Calculated properties

* AlAsO4 (space group Cmmm): r2SCAN K$_0$ 242 GPa; vs expt.: AlAsO4 (low-quartz type, P3121): bulk modulus 36 GPa (single crystal, single-crystal X-ray diffraction in diamond-anvil cell)
* MoGeO$_2$ (space group R-3m): HSE06 K$_0$ 163 GPa
* CoNi$_4$Rh$_2$Ir (space group P2/m): r2SCAN K$_0$ 240 GPa
* GaVO$_3$ (space group Cmcm): r2SCAN+U K$_0$ 205 GPa
* rock-salt SnAs (space group Fm-3m), under an applied pressure of 2 GPa: PBEsol K$_0$ 83 GPa
* Mn$_4$BC (space group P4/mcc), 1:1 superlattice: PET-OMat-S (machine-learned potential) K$_0$ 248 GPa
* W2GePt3 (space group Cm): PET-OMAD-S (machine-learned potential) K$_0$ 270 GPa
* Y$_4$RhSe$_3$ (space group Cmcm): r2SCAN K$_0$ 65 GPa
* CdFe$_2$Mo$_2$O$_{10}$ (space group P2$_1$/c): r2SCAN+U K$_0$ 89 GPa
* alunite (KAl$_3$(SO$_4$)$_2$(OH)$_6$): PBE+D3, Reuss's bound, as under hydrostatic pressure K$_0$ 56 GPa
* Fe3Sb (space group Fm-3m): r2SCAN K$_0$ 133 GPa
* C$_8$H$_{10}$ClNO$_3$ (space group P-1): r2SCAN+rVV10 K$_0$ 20 GPa
* Hf$_3$Se$_2$Te$_4$ (space group P-3m1): r2SCAN+D3(BJ) K$_0$ 28 GPa
* CaPtGeSi2 (space group I4mm): PBEsol K$_0$ 105 GPa
* Ni$_2$PtSi (space group I4/mcm): r2SCAN K$_0$ 231 GPa
* Sn$_3$Sb$_2$Se$_6$ (space group P-31m): LDA K$_0$ 45 GPa
* Ca$_2$FeO$_3$Br (space group P4/nmm): r2SCAN+U+rVV10 K$_0$ 56 GPa
* rock-salt AgCl: HSE06+D3 K$_0$ 51 GPa; vs expt.: bulk modulus 44.1 GPa
* Bi$_6$Ti$_3$TeO$_{18}$ (space group P1): r2SCAN K$_0$ 80 GPa
* Rb2NbCl3F (space group Immm): PBEsol K$_0$ 35 GPa
* Ni$_5$B$_3$ (space group I4/mcm): r2SCAN K$_0$ 271 GPa
* NiCoTeO6 (space group P42nm): r2SCAN+U K$_0$ 195 GPa
* C4H5NO4S (space group P-1): rVV10 K$_0$ 14 GPa
* TaIr$_5$ (space group Cmmm): r2SCAN+rVV10 K$_0$ 362 GPa